First-principles data

Q: What does MS2 give for Fe2B2O5 (P-1)?
A: The spin moment of Fe is 3.32 μB.

Task: estimate the PBE result for L12 FePt3 (Pm-3m).
Answer: spin moment of Fe 3.31 μB and spin moment of Pt 0.00 μB
When FePt3 (Pm-3m) is measured, the ordered moment is 3.3 μB (Cu3Au type, for Fe, 0 K, saturation moment).

Task: estimate the revPBE+D3 result for LuFeO3 orthoferrite.
Answer: spin moment of Fe 3.54 μB
Experiment gives LuFeO3 (P63cm) an ordered moment of 2.84 μB (for Fe, 6 K, neutron diffraction).

Task: estimate the AM05 result for iron orthotitanate (Fe2TiO4) (Imma).
Answer: spin moment of Fe 3.06 μB
In experiments on Fe2TiO4 (phase not stated), the ordered moment is 4.2 μB (for Fe, 4.2 K).

Task: estimate the PBE result for LuFe2O4 (R-3m).
Answer: spin moment of Fe 3.36 μB

Task: estimate the vdW-DF3-opt2 result for orthorhombic LaFeO3 (Pnma).
Answer: spin moment of Fe 2.42 μB
As measured, it has an ordered moment of 4.6 μB (for Fe).

Task: estimate the optB88-vdW result for MgFe2O4 (Imma).
Answer: spin moment of Fe 3.40 μB
In experiments on MgFe2O4 (spinel, Fd-3m), the ordered moment is 3.89 μB (for Fe, Fe3+ on tetrahedral A site, 14 mol% Mg on A sites, neutron diffraction).